Formula	Space group	Method	ΔHf [eV atom⁻¹]	measured
hexagonal magnesium boron nitride	-	r²SCAN	-1.04	-
hexagonal palladium vanadium molybdenum nitride Pd4VMo7N6	P-6m2, hexagonal	r²SCAN	-0.44	-
Y5Zn2Te	I4/mcm	r²SCAN	-0.58	-
rhombohedral protactinium americium oxide Pa4AmO10	R-3m, rhombohedral	r²SCAN	-3.82	-
tetragonal LaNiIrGa2 intermetallic	P4/nmm, tetragonal	r²SCAN	-0.70	-
tetragonal KNbO7Si2	P4bm, tetragonal	r²SCAN	-2.94	-
HfMo3Ga2C2	P3m1	r²SCAN	-0.34	-
trigonal lithium hafnium chloride LiHf2Cl6	P-31m, trigonal	r²SCAN	-1.75	-
monoclinic dithallium tritelluride	Cc, monoclinic	AM05	-0.13	Tl2Te3 (C2/c): formation enthalpy = -90.2 kJ/mol (at 298 K, by electromotive force measurements)
orthorhombic barium bismuth indium selenide Ba2BiInSe5	Cmc2_1, orthorhombic	HSE06	-1.37	-
monoclinic C4K2N4PdS4	P2_1/c, monoclinic	r²SCAN	-0.19	-
tetragonal MgScGa6 intermetallic	P4/mmm, tetragonal	SOGGA11	-0.27	-
cubic calcium cadmium oxide CaCd3O4	Pm-3m, cubic	GGA-PBEsol	-1.58	-
YTe3	Cmcm	r²SCAN	-1.06	-
orthorhombic yttrium scandium indium nitride YScIn2N4	Pmm2, orthorhombic	PET-OMat-S+D3(BJ) (machine-learned potential)	-0.93	-
rhombohedral lithium molybdenum sulfide LiMo6S8	R-3, rhombohedral	r²SCAN	-0.88	-
monoclinic Er3Ni2O14Sb3	C2, monoclinic	r2SCAN+U	-2.46	-
perovskite O3VY	Pnma, orthorhombic	r2SCAN+U	-3.29	-
cubic cesium potassium iridium hydride CsK2IrH6	Fm-3m, cubic	r²SCAN	-0.42	-
tetragonal TiRh5Zn2 intermetallic	I4/mmm, tetragonal	GGA-PBEsol	-0.49	-
monoclinic SSe2Sn3	C2/m, monoclinic	PET-OMat-S (machine-learned potential)	-0.43	-
tetragonal magnesium mercury zinc oxide Mg24HgZn7O32	P4/mmm, tetragonal	r²SCAN	-2.55	-
monoclinic lutetium zirconium oxide Lu2ZrO5	C2/m, monoclinic	r²SCAN	-3.77	-
hexagonal hafnium ruthenium germanide HfRuGe	P-62m, hexagonal	PET-OMat-S (machine-learned potential)	-0.73	-
AuSe	C2/m	r2SCAN+rVV10	-0.09	formation enthalpy = -3.9 kJ/mol (β, 298 K)
monoclinic Ba3V4Ag3 intermetallic	P2_1/m, monoclinic	r²SCAN	0.07	-
Li2HfTeO6	R3	r2SCAN+rVV10	-2.30	-
tetragonal ruthenium tantalum silicide Ru2TaSi	I4/mmm, tetragonal	r²SCAN	-0.56	-
cubic Ca2PdAu intermetallic	Fm-3m, cubic	HSE06	-0.74	-
CoPdF6	R-3	r2SCAN+U	-1.84	-
monoclinic B3H16Li3N2	P2_1, monoclinic	r²SCAN	-0.32	-
triclinic nickel rhodium selenide Ni2RhSe4	P-1, triclinic	r²SCAN	-0.40	-